Calculated properties

| Compound | Symmetry | System | Theory | Volume per atom [A^3/atom] | experiment |
|---|---|---|---|---|---|
| MgLi4P2 | Cmmm | - | r²SCAN+D3(BJ) | 16 | - |
| NaInTe2 | Ibam | no spin | r²SCAN+rVV10 | 31 | NaInTe2 (I4/mcm): volume 31.53 Å³/atom (diffraction) |
| Na3Pr2TmSe6 | C2/m | - | r²SCAN+rVV10 | 26 | - |
| SnGeSi | P3m1 | +2% biaxial strain in the (0001) plane | r2SCAN | 27 | - |